Simulation summary

Al<sub>2</sub>AsIn<sub>2</sub>N<sub>2</sub>P [Pmm2], (100) in-plane biaxial strain of +2% by LDA → volume per atom 18 A^3/atom
ordered CaGe<sub>0.9375</sub>Si<sub>0.0625</sub>O<sub>3</sub> [P-1] by r2SCANh → volume per atom 10 A^3/atom
Ga<sub>2</sub>MgN<sub>4</sub>Si [Pmm2] by PBEsol → volume per atom 11 A^3/atom
MoRh3Zn2 [P4/mmm] by r²SCAN → volume per atom 14 A^3/atom
Sr-Cd-Ag compound SrCd<sub>6</sub>Ag<sub>4</sub> [P-6m2] by MS-B86bl → volume per atom 23 A^3/atom
Ca-Pd-Li-Zn compound CaPdLiZn [R3m] by HSE06 → volume per atom 21 A^3/atom
CuInVO5 [P21/c] by r²SCAN → volume per atom 12 A^3/atom
CSi<sub>3</sub> [P-4m2], (001) in-plane biaxial strain of +1.6% by PET-OMat-S (machine-learned potential) → volume per atom 15 A^3/atom
scandium zirconium nitride Sc<sub>2</sub>ZrN<sub>3</sub> [Immm] by r²SCAN → volume per atom 12 A^3/atom
C<sub>16</sub>H<sub>20</sub>MnN<sub>2</sub>O<sub>18</sub> [P-1] by r2SCAN+U+rVV10 → volume per atom 9 A^3/atom
SrMgAu2Zn [I-4m2] by r²SCAN → volume per atom 22 A^3/atom
C<sub>14</sub>H<sub>4</sub>Te<sub>12</sub> [P2<sub>1</sub>] by rVV10 → volume per atom 22 A^3/atom
Sm-Co-Ga compound SmCoGa<sub>5</sub> [P4/mmm] by r²SCAN → volume per atom 17 A^3/atom
Fe-Ir compound FeIr<sub>2</sub> [P-3m1] by r²SCAN → volume per atom 14 A^3/atom
AsGe<sub>2</sub>Si [R-3m] by r2SCAN+D4 → volume per atom 22 A^3/atom
Hf4CB3 [Pm-3m] by PBEsol → volume per atom 13 A^3/atom
cesium sodium plutonium chloride Cs<sub>2</sub>NaPuCl<sub>6</sub> [I4/m] by r2SCAN+rVV10 → volume per atom 31 A^3/atom
As<sub>2</sub>In<sub>3</sub>NaS<sub>2</sub> [P-4m2] by PET-MAD-S 1.6 (machine-learned potential) → volume per atom 28 A^3/atom
Ta-V-Ru compound Ta<sub>3</sub>VRu<sub>2</sub> [P4/mmm] by r²SCAN → volume per atom 16 A^3/atom
La-Ni-In compound La<sub>3</sub>Ni<sub>2</sub>In<sub>3</sub> [P-62m] by r²SCAN → volume per atom 25 A^3/atom
lithium zinc chloride LiZnCl<sub>3</sub> [R-3] by HSE06 → volume per atom 20 A^3/atom
fcc Cu by MACE-MPA-0 (machine-learned potential) → volume per atom 12 A^3/atom [experiment: volume = 11.58 Å³/atom (diffraction)]
AsGaInN [P3m1] by PET-OMat-S (machine-learned potential) → volume per atom 20 A^3/atom
B<sub>2</sub>P<sub>4</sub>W [P6<sub>3</sub>/mmc] by HSE06 → volume per atom 14 A^3/atom